DFT results

C6H4ClNO2 (P1), P = 6 GPa by rVV10 -> lowest optical phonon frequency at Γ (imaginary shown as negative) 97.44 cm^-1
ordered ZnS0.75Se0.25 (P-4m2), P = 8 GPa by PBEsol -> lowest optical phonon frequency at Γ (imaginary shown as negative) 56.45 cm^-1, mean electronic dielectric constant ε_∞ 6.388, mean long-wavelength refractive index 2.527, birefringence (n_e − n_o) -0.004
beta-Ga2Se3 by r2SCAN -> lowest optical phonon frequency at Γ (imaginary shown as negative) 55.57 cm^-1, mean electronic dielectric constant ε_∞ 6.960, mean long-wavelength refractive index 2.638 [experimental value: Ga2Se3 (F-43m): refractive index = 2.7 (Wemple-DiDomenico fit to the index from reflectance below the gap); Ga2Se3 (phase not stated): electronic permittivity = 8.9]
BaCdTe2 (I-4m2) by PBEsol -> lowest optical phonon frequency at Γ (imaginary shown as negative) 52.57 cm^-1
Hf5S (C2/m) by PBEsol -> lowest optical phonon frequency at Γ (imaginary shown as negative) -139.6 cm^-1
ordered Y2AuIn0.5Ga0.5 (R-3m) by PET-OMat-S (machine-learned potential) -> lowest optical phonon frequency at Γ (imaginary shown as negative) 21.48 cm^-1
Al2CuNaSe4 (I-4) by HSE06 -> lowest optical phonon frequency at Γ (imaginary shown as negative) 54.96 cm^-1
omega-Nb, ε_[1-100] = +1.5%, uniaxial by PBEsol -> lowest optical phonon frequency at Γ (imaginary shown as negative) -170.9 cm^-1
BaO2Zn (P3121), ε_[1-100] = -1%, uniaxial by r2SCAN -> lowest optical phonon frequency at Γ (imaginary shown as negative) 75.88 cm^-1
ordered In0.25Ga0.5Al0.25P (P3m1) by HSE06 -> lowest optical phonon frequency at Γ (imaginary shown as negative) 55.50 cm^-1
NTiV (P4/nmm) by PET-OMat-S (machine-learned potential) -> lowest optical phonon frequency at Γ (imaginary shown as negative) 183.9 cm^-1
VRh3 (Pm-3m), +1.2% uniaxial strain along [001] by r2SCAN -> lowest optical phonon frequency at Γ (imaginary shown as negative) 116.7 cm^-1
ZrPtS3Te (P3m1) by r²SCAN+rVV10 -> lowest optical phonon frequency at Γ (imaginary shown as negative) 23.37 cm^-1
CdZnSSe (P3m1), -1.6% biaxial strain in the (0001) plane by r2SCAN -> lowest optical phonon frequency at Γ (imaginary shown as negative) 25.24 cm^-1
Ag4Au (Immm) by r2SCAN -> lowest optical phonon frequency at Γ (imaginary shown as negative) 51.32 cm^-1
Hg2S3Se3Zn4 (P3m1), under uniaxial strain of +2% in the [0001] direction, other dimensions fixed by HSE06 -> lowest optical phonon frequency at Γ (imaginary shown as negative) 24.41 cm^-1
TiCu3 (I4/mmm), on the lattice of TiAl3 by HSE06 -> lowest optical phonon frequency at Γ (imaginary shown as negative) 72.73 cm^-1
ordered Sc0.5In0.5N (Pmmn) by r2SCAN -> lowest optical phonon frequency at Γ (imaginary shown as negative) 117.1 cm^-1, isotropic average of the lattice thermal conductivity tensor at 300 K 13.09 W/m·K, directionally averaged lattice thermal conductivity at 300 K without isotope scattering 13.10 W/m·K
InSn (P4/mmm), under uniaxial strain of +2% in the [100] direction, other dimensions fixed by PBEsol -> lowest optical phonon frequency at Γ (imaginary shown as negative) 24.18 cm^-1
BrFeNaO6 (P312) by r2SCAN (remark: doubtful: two programs disagree under PBEsol) -> lowest optical phonon frequency at Γ (imaginary shown as negative) 158.6 cm^-1
C3In4 (R-3m) by LDA -> lowest optical phonon frequency at Γ (imaginary shown as negative) 62.66 cm^-1
BaGeMn (P4/nmm), P = 2 GPa by r2SCAN (remark: doubtful: it relaxed to a cell whose proportions differ from the given one's by over 8%) -> lowest optical phonon frequency at Γ (imaginary shown as negative) 62.82 cm^-1
F6SbTl3 (R3) by SevenNet-l3i5 (machine-learned potential) -> lowest optical phonon frequency at Γ (imaginary shown as negative) 36.05 cm^-1
CsKCdO2 (C2/m) by PBEsol -> lowest optical phonon frequency at Γ (imaginary shown as negative) 34.89 cm^-1